Formula; Space group; Case; Functional; Remark; Result; experiment
rutile PtO2; P42/mnm, tetragonal; -; r2SCAN; -; computed energy band gap 0.0 eV; PtO2 (P-3m1): band gap = 1.3 eV (film, optical)
BaSr3Cl4F4; I4mm; -; SevenNet-0 (machine-learned potential); -; mean atomic volume 23 A^3/atom; -
KP; P212121; -; r2SCAN+rVV10; -; "electron DOS effective mass 0.93 m_0; conduction-band effective DOS at 300 K 2.2e+19 per cm³; energy offset of the second conduction band from the first 0.30 eV; hole effective mass 1.2 m_0; hole density-of-states effective mass 1.9 m_0; effective DOS N_v (T = 300 K) 6.5e+19 per cm³"; -
Fe2Rb3S4; Pnma, orthorhombic; -; r2SCAN+rVV10; -; "electron DOS effective mass 15 m_0; conduction-band effective DOS at 300 K 1.5e+21 per cm³; energy of the next same-spin conduction band above the lowest conduction band 0.00 eV; hole density-of-states effective mass 18 m_0; effective DOS N_v (T = 300 K) 1.9e+21 per cm³; VB1–VB2 splitting in the spin channel of the VBM 0.00 eV"; -
Hf2PdP2; P63/mmc; -; r2SCAN; -; "minimum palladium–phosphorus bond distance d_min 2.26 Å; minimum hafnium–phosphorus bond distance d_min 2.62 Å"; -
WCa3O6; R-3, rhombohedral; vacant W site, crystallographic site 3a located at 0, 0, 0; HSE06; further charges may be stable; "(3+/2+) charge transition level above the VBM 0.55 eV; (3+/2+) charge transition level below the CBM 4.32 eV; (2+/0) charge transition level above the VBM 1.90 eV; (2+/0) charge transition level below the CBM 2.97 eV; (0/2-) charge transition level above the VBM 2.58 eV; (0/2-) charge transition level below the CBM 2.29 eV"; -
CdAgRbBr4; P21/m, monoclinic; -; r2SCAN+rVV10 shifted to the HSE06 gap; -; "refractive index n_b at 589 nm 1.89; index of refraction at 589 nm for light polarized 3° from the c-axis 1.90; principal refractive index at 589 nm (axis close to the bc-plane normal) 1.94"; -
AlP(100) deposited on ZnAs2(100); -; -; r2SCAN+rVV10; -; "work of separation per unit area 0.91 J/m^2; minimum distance across the interface d_min 2.31 Å; interfacial dipole 0.61 eV"; -
2H-MoS2; -; Mo-site La; r2SCAN+rVV10 with HSE06 band edges; further charges may be stable; "zero-phonon line for electron capture in charge state 0 1.08 eV; Franck–Condon relaxation energy on electron trapping by the 0 charge state 0.03 eV; peak photon energy emitted if electron capture by the 0 charge state is radiative 1.05 eV; emission linewidth at 300 K for electron capture by the 0 charge state 0.09 eV"; -
Hf2Zr2Mo3Mn5; P-6m2; double counting: fixed, kelvin: 600; PBEsol+DMFT at 600 K with a fixed double counting; -; proportion of states on the magnetic ions at the poorer edge of the DMFT band gap, defined as 0 if the gap is absent or set by a broad band 0.00 %; -
N in place of Ge or Si at the interface of Si0.5Ge0.5 on Si(110); -; 1.19×10¹⁴ per cm²; r2SCAN; "another sort of site lies lower; the alloy is an ordered stand-in"; "energy change on moving the impurity from the main interface site to a substitutional site in the silicon interior 0.10 eV; interstitial energy in the silicon interior with respect to the main interface site -0.06 eV; energy on the substitutional site in the fifth atomic layer of Si relative to the main interface site 0.31 eV; energy at the substitutional site in the third Si atomic layer relative to the main interface site 0.29 eV; energy for Si-site substitution in the second atomic layer of Si with respect to the main interfacial site 0.03 eV; energy difference ΔE for Si-site substitution in the first Si atomic layer, measured from the main interface site 0.00 eV"; -
Sn3CdCs2Se8; P212121, orthorhombic; -; vdW-DF2; -; formation energy from the elements -0.7 eV/atom; -
amorphous Zn61Sn19In11Ga9 oxide; -; -; r2SCAN+rVV10; a learned potential made the glass; "gravimetric density 5.979 g cm⁻³; Young's modulus 106.982 GPa; average cation coordination 4.744; average bond length 2.023 Å; formation energy per atom (E_form) -1.674 eV/atom"; -
SrHOF; P63mc, hexagonal; applied [1-100]–[11-20] shear of +1.5%; r2SCAN; doubtful; harmonic average of the effective mass of holes over crystal directions 7.122 m_0; -
BiAg3Cl7; Cm, monoclinic; -; r2SCAN+rVV10; -; "m_e*[010] 9.4 m_0; electron effective mass along a direction 25° from the reciprocal axis c* 38 m_0"; -
Ga2AgSbTe2; I-4m2, tetragonal; -; rMGGAC; -; effective mass of electrons 0.10 m_0; -
ScTeSe; Cm, monoclinic; -; PBEsol; -; lowest zone-center optical phonon frequency (negative if imaginary) 72.81 1/cm; -
PtGeSe4; C2/m; at 600 K; r2SCAN+rVV10; -; "lattice contribution to the thermal conductivity 7.0 W/m-K; lattice thermal conductivity κ_pure of isotopically pure material 7.2 W/m-K; lattice thermal conductivity at a grain size of 100 nm 4.9 W/m-K; phonon thermal diffusivity 3.8 mm²/s; heat capacity at constant volume (C_v) 1.84 MJ/(m³ K); C_v-weighted anharmonic phonon linewidth as % of frequency 1.6"; -
Pb3O4; P42/mbc, tetragonal; -; r2SCAN; -; "strongest IR peak position 351 1/cm; I_IR of the strongest band 1355 km/mol; sum of IR intensities 5467 km/mol; wavenumber of the highest-lying longitudinal polar phonon 554 1/cm"; -
Sr4PdCuZn2; P-62m; -; r2SCAN; -; "volumetric mass density 4.082 g cm⁻³; mean nearest-neighbour distance 2.879 Å; cell parameter a 7.574 Å; unit-cell parameter c 16.00 Å"; -
Hf3ScCaN5; C2/m, monoclinic; -; PBEsol; -; mean atomic volume 12 A^3/atom; -
Bi2V3(PO4)6; P1; -; HSE06; -; "computed E_g (direct) 1.98 eV; computed band-gap energy (incl. SOC) 1.97 eV"; -
AuRu2Nb2; P4/mbm, tetragonal; -; r2SCAN; -; density of states N(E) averaged over approximately E_F ± 0.4 eV 0.608 states/eV per atom; -
Pd(111) surface; Fm-3m, cubic; Pd termination above Pd; r2SCAN; -; Pd surface-atom displacement along the outward normal, referenced to the slab center -0.01 Å; -
NSe2; P1; -; r2SCAN+rVV10; -; "energy above the hull (EAH) 62 meV atom⁻¹; cohesive energy (E_coh) 3.35 eV/atom; volumetric mass density 3.40 g cm⁻³"; -
In3Rh3Ge4(111) surface; Im-3m, cubic; -; r2SCAN; -; surface energy σ 0.9 J/m^2; -
Y2MnGa3; P63/mmc; (10-10) surface, 14.3 Å film; optB88-vdW; -; electron work function 2.8 eV; -
ordered Ga0.5Al1.5O3(001) surface; P-1, triclinic; -; r2SCAN; -; surface energy σ 0.8 J/m^2; -
Ni2Gd2O7; Fd-3m, cubic; -; HSE06; -; computed energy band gap 1.6 eV; -
CrBeRbTe3; Cmcm, orthorhombic; -; r2SCAN+rVV10; -; "Be quadrupolar coupling constant C_Q (absolute value) 0.196 MHz; highest-frequency Be NQR line 0.107 MHz; electric field gradient (EFG) V_zz at chromium nuclei 2.11 ×10²¹ V/m²; electric field gradient asymmetry η at the chromium nucleus 0.56; Cr quadrupolar coupling constant C_Q (absolute value) 7.64 MHz; highest-frequency Cr NQR line 4.02 MHz"; -
Ta2WTiSe8; P-6m2; -; rev-vdW-DF2; -; formation energy from the elements -0.8 eV/atom; -
ordered In0.5Al0.5P0.5Sb0.5; Pmm2, orthorhombic; -; PET-OMat-S (machine-learned potential); -; formation energy from the elements -0.2 eV/atom; -